Calculated properties

r²SCAN run on BaRhPdAl5 intermetallic (Imm2, No. 44) finished: electrons per atom (filled shells, Ba 5p) = 5.9, band centre from the Fermi level (filled shells, Ba 5p) = -13.17 eV, electrons per atom (filled shells, Rh 4d) = 8.6, band centre from the Fermi level (filled shells, Rh 4d) = -2.98 eV, electrons per atom (filled shells, Pd 4d) = 9.3, band centre from the Fermi level (filled shells, Pd 4d) = -4.19 eV
HSE06 run on YOF (Pnma, No. 62) finished: calculated least direct gap = 7.25 eV, calculated band gap with spin-orbit coupling = 7.20 eV [lab value: YOF (R-3m): band gap = 7.2 eV (powder)]